r2SCAN predicts that Al2S5Zn2 in C2 has an atomic volume of 20.7 Å3/atom.

r2SCAN gives Sn3Ge3Se5Te in P4mm (+0.8% biaxial strain in the (001) plane) an atomic volume of 26.6 Å3/atom.

CHGNet 0.3.0 (machine-learned potential) gives Pt2Te in P6_3/mmc (+1.5% strain applied along the [1-100] axis) an atomic volume of 19.9 Å3/atom.

LDA predicts that α-elemental tin has an atomic volume of 33.0 Å3/atom. Experiment gives it a volume of 34.19 Å³/atom (diffraction).

rVV10 gives C4H12Cl2PtS2 in P2_1/c (1.5 GPa) an atomic volume of 10.5 Å3/atom.

r2SCAN+D4 predicts that CdPS2Se in C2/m has an atomic volume of 23.5 Å3/atom.

r2SCAN gives Al26B54U in P6/mmm an atomic volume of 8.7 Å3/atom.

PBEsol predicts that BCl2O3RbZn2 in R32 (1.5 GPa) has an atomic volume of 20.2 Å3/atom.

LDA predicts that F6GaSc in Fm-3m has an atomic volume of 14.4 Å3/atom.

optB86b-vdW gives K2Pt3S6Sn in R-3m an atomic volume of 23.4 Å3/atom.

PET-OMat-S (machine-learned potential) gives Ge3PtSr in I4mm an atomic volume of 21.1 Å3/atom.

r2SCAN predicts that MgRbSb in P4/nmm has an atomic volume of 34.2 Å3/atom.

PBEsol predicts that Ag3FeNi12 in P4/mmm has an atomic volume of 11.6 Å3/atom.

HSE06 gives Ta3Zr2CN4 in P3m1 an atomic volume of 11.4 Å3/atom.

PBEsol gives BaNi2Ru3 in P6/mmm an atomic volume of 16.2 Å3/atom.

PET-OMat-S (machine-learned potential) predicts that Cd5S4Se2Zn in Cm has an atomic volume of 26.3 Å3/atom.

r2SCAN predicts that LaSmTa2O8 in C2 has an atomic volume of 13.3 Å3/atom.

PBEsol gives Al3Ca3CoCu2Sr3 in Cm (0.5 GPa) an atomic volume of 29.0 Å3/atom.

r2SCAN predicts that Br2CdO2PbSr in Cm has an atomic volume of 23.2 Å3/atom.

vdW-DF3-opt2 gives zincblende beryllium monosulfide in F-43m (ε_biax = +1% in the (001) plane) an atomic volume of 14.5 Å3/atom.

PBEsol gives Ir7Zr in Fm-3m (+2% strain applied along the [110] axis) an atomic volume of 14.8 Å3/atom.

r2SCAN+rVV10 gives Br5GaSn2 in I4/mcm an atomic volume of 29.4 Å3/atom.

r2SCAN predicts that SrGa2O4 in P21 has an atomic volume of 14.5 Å3/atom. In experiments on SrGa2O4 (P21/c), the volume is 14.42 Å³/atom (diffraction).

r2SCAN gives Ga3Y5 in P6_3/mcm an atomic volume of 26.5 Å3/atom. As measured, Ga3Y5 (P4/ncc) has a volume of 25.85 Å³/atom (diffraction).

r2SCAN predicts that Na9Sn4 in P6_3/mmc has an atomic volume of 27.9 Å3/atom. Experiment gives Na9Sn4 (Cmcm) a volume of 28.99 Å³/atom (diffraction).

r2SCAN+U predicts that a random solid solution of CaV0.625Sn0.375O3 in Pnma has an atomic volume of 11.4 Å3/atom.

r2SCAN predicts that Mg4Zn3O7 in R3m (-4.5% biaxial strain in the (11-20) plane) has an atomic volume of 8.9 Å3/atom.

r2SCAN+rVV10 predicts that Er2Se4Sr in P2/m has an atomic volume of 29.2 Å3/atom.

HSE06 predicts that Ga2Ge in C2/m (remark: doubtful: the cells may differ in a second way, such as a distortion that only some of them made, so their differences needn't come from the stated change) has an atomic volume of 18.7 Å3/atom.

r2SCAN predicts that CsV2AsO8 in P-3 has an atomic volume of 16.1 Å3/atom.

MACE-MPA-0 (machine-learned potential) predicts that chalcopyrite magnesium germanium diarsenide (2 GPa) has an atomic volume of 24.8 Å3/atom.

r2SCAN gives a random solid solution of Sr(Gd0.25Y0.75)2O4 in Pnma an atomic volume of 14.8 Å3/atom.